Calculated properties

SrGaGeH in P3m1, #156 / HSE06 + spin-orbit coupling / electrical conductivity per relaxation time σ/τ of the undoped material at 600 K: 0.00063 ×10¹⁸ per Ω m s / electrical conductivity per relaxation time σ/τ of the undoped material at 900 K: 0.028 ×10¹⁸ per Ω m s
Fe2CoCuN in P4/mmm, #123 / DFT (r2SCAN) / formation enthalpy: 0.0 eV/atom
BaMgAsF in P4/nmm, #129, Cr_Mg center, under the most favorable growth conditions for the defect / r2SCAN with HSE06 band edges / defect formation energy of the +1 charge state for E_F at the valence band edge: -0.30 eV / defect formation energy of the 0 charge state for E_F at the valence band edge: 0.50 eV / defect formation energy of the -1 charge state for E_F at the valence band edge: 1.81 eV
TaNiCu2 in P4mm / DFT-PBEsol / minimum optical phonon frequency ω_min at the Γ point (imaginary modes negative): 128.2 cm^-1
Y8GaTe4Se3 in R-3m, #166 / r2SCAN+rVV10 / worst-axis ρ_0λ: 57.6 ×10⁻¹⁶ Ω m²
Cs2Tl2NiPdSe4 in Pmn21, #31, m/n superlattice, m = 2, n = 2 / hybrid DFT (HSE06) / average distance between Ni and its 4 nearest neighbours: 2.400 Å
P2/c GdTaO4(11-1) on I4/mmm Ca4Bi2O(001) / r2SCAN+rVV10 with HSE06 band edges (remark: 4f levels left out) / valence band step from the substrate to the film: -4.92 eV / conduction band step from the substrate to the film: -0.244 eV
Co2NiPt in I-4m2, #119 / DFT (r2SCAN) / computed energy gap including spin-orbit interaction: 0.00 eV
SiH2S in Pmmn, #59 / r2SCAN+rVV10 / per-atom electron population of the occupied Si(3p) states: 2.2 / per-atom electron population of the occupied H(1s) states: 1.1 / normalized first moment of the occupied H 1s projected density of states about the VBM: -3.65 eV / per-atom electron population of the occupied S(3p) states: 4.6 / normalized first moment of the occupied S 3p projected density of states about the VBM: -2.09 eV
TaSbO5 in P4/nmm / MACE-MPA-0 (machine-learned potential) / bulk elastic modulus: 118 GPa
Fe3Pt12Cu in P4/mmm / DFT (r2SCAN) / worst-axis ρ_0λ: 12.5 ×10⁻¹⁶ Ω m² / transport spin polarization P_t: 39 %
InWOF2 in P4/mmm / r2SCAN+U / conduction-band density-of-states effective mass: 0.42 m0 / electron effective density of states (Nc) at 300 K: 6.8e+18 cm⁻³ / energy offset of the next same-spin conduction band: 2.60 eV / hole mass: 2.0 m0 / effective hole mass for density of states calculations: 5.6 m0 / valence-band effective DOS at 300 K: 3.3e+20 cm⁻³
Ga3Ta on amorphous HfSiO4 / r2SCAN with HSE06 band edges (remark: a learned potential made the glass; doubtful) / p-type Schottky barrier: 4.577 eV
In2W3N6 in P63/mcm / DFT (r2SCAN) / ρ_calc: 11.41 g/cc / cohesion energy: 5.56 eV/atom / DOS at E_F: 0.056 per eV per atom
ScSb3Se4Te2 in Pm, #6, 2D sheet, number of layers: 1 / SevenNet-0+D3(BJ) (machine-learned potential) / cleaving energy: 0.4 J/m^2
GePBr in P63mc, #186, under 1 GPa / PBEsol+D3(BJ) (remark: doubtful: the gap is so narrow that the bands may be crossed or inverted) / computed band-gap energy: 0.1 eV
MoAlSi in Fdd2 / DFT (r2SCAN) / principal component of the electric field gradient at the molybdenum site: -6.84 ×10²¹ V/m² / η_Q(Mo): 0.12 / magnitude of the Mo quadrupole coupling constant: 3.64 MHz / position of the highest-frequency peak in the molybdenum NQR spectrum: 1.09 MHz / principal component of the electric field gradient at the aluminum site: -2.26 ×10²¹ V/m² / η_Q(Al): 0.01
K2NaH2F in Cmcm, #63 / r2SCAN+D4 / static relative permittivity: 22
zinc-blende GaSb, lithium interstitial migration, q = +1 / hybrid DFT (HSE06) / ΔE_m for 3D migration: 0.40 eV
Al(SO4)F in C2/c, #15 / DFT (r2SCAN) / elastic tensor component C11: 122 GPa / elastic tensor component C12: 82.6 GPa / elastic tensor component C13: 49.7 GPa / elastic tensor component C22: 157 GPa / elastic tensor component C23: 46.4 GPa / elastic tensor component C33: 205 GPa
cubic perovskite FeBiO3 / DFT (r2SCAN) (remark: not the ground state) / cell volume per atom: 12 Å³ per atom; vs lab value: FeBiO3 (R3c): volume 12.47 Å³/atom (295 K, diffraction)
Ba3In2(AsO4)4 in P21/c, #14, neutral V_O center / hybrid DFT (HSE06) / ΔM_tot per vacancy: 0.00 μ_B
LuNiGa4 in Cmcm, #63 / DFT (r2SCAN) / interband part of Im ε(ω) at a photon energy of 3 eV: 18 / interband part of Im ε(ω) at a photon energy of 5 eV: 7.9
Sr2MnAsO6 in I4/m, #87 / r2SCAN+U / phonon free energy F_ph(50 K): 61 meV per atom / phonon free energy F_ph(100 K): 60 meV per atom / phonon free energy F_ph(200 K): 50 meV per atom / phonon free energy F_ph(298 K): 33 meV per atom / phonon free energy F_ph(600 K): -57 meV per atom / phonon free energy F_ph(1000 K): -233 meV per atom
C12H12CdCl2N2O2 in P-1, N vacancy, in equilibrium with the phases into which the crystal would decompose / r2SCAN+rVV10 with HSE06 band edges / formation energy with the Fermi level at midgap: 1.08 eV
BiMgAtO6 in P312, #149 / DFT (r2SCAN) / shortest At–O bond length: 2.00 Å / shortest Mg–O bond length: 2.08 Å / shortest Bi–O bond length: 2.37 Å
β-RuP4 in P-1, on the r2SCAN structure / mBJ / computed band-gap energy: 1.5 eV; vs lab value: band gap 0.64 eV (h, triclinic, powder, 400 to 550 K, thermal gap, twice the resistivity activation energy, resistivity vs temperature)
PtSnSe4 in C2/m, #12 / r2SCAN+rVV10 / effective hole mass along a direction tilted 5° from the normal to the b–c plane: 0.19 m0 / valence-band hole effective mass at an angle of 5° to c: 0.99 m0 / hole effective mass along b: 1.2 m0
Sr2Au4GaGe3 in P-4m2, #115 / DFT (r2SCAN) (remark: metallic, and in good metals electrons carry most of the heat) / ratio of bulk modulus to shear modulus: 2.82 / compressional wave velocity: 3.49 km/s / v_t: 1.71 km/s / mean acoustic wave velocity: 1.92 km/s / Debye temp.: 206 K / minimum lattice contribution to the thermal conductivity: 0.50 W m-1 K-1
ZnGaTiN3 in Cc / DFT (r2SCAN) / formation enthalpy: -0.9 eV/atom
InAs/In0.1875Al0.8125P0.25Sb0.75 on InAs(001) / HSE06 + spin-orbit coupling / conduction band step from the first layer to the second layer: 1.159 eV / valence band step from the second layer to the first layer: -0.143 eV / computed band gap of the first layer: 0.300 eV / computed band gap of the second layer: 1.315 eV
Ca2NiAs2 in Cmc21, #36 / DFT (r2SCAN) / magnetic moment per atom: 0.0 μ_B/atom